Calculated properties

dysprosia in Ia-3 by r²SCAN0 => volume 14.7 Å³ per atom [experiment: volume 15.01 Å³/atom (diffraction)]
hexagonal perovskite barium nickelate, Ni 2p3/2 core level by r²SCAN+U => binding energy from the valence band top 857.66 eV